Computed values

With a hybrid's calculation of manganese's light (HSE06 ΔSCF on r2SCAN+U's structure, scaled to measurement), we obtain for rhombohedral Cd3MgCl8 (R-3m) a luminescence energy of divalent manganese of 1.89 eV. Calculations on defect chalcopyrite Ga2CdS4 with a hybrid's calculation of manganese's light (HSE06 ΔSCF on r2SCAN+U's structure, scaled to measurement) yield a luminescence energy of divalent manganese of 2.05 eV. With a hybrid's calculation of manganese's light (HSE06 ΔSCF on r2SCAN+U's structure, scaled to measurement), we obtain for trigonal Mg3I5Cl (P31m) (ion: Mn2+) a luminescence energy of divalent manganese of 1.93 eV.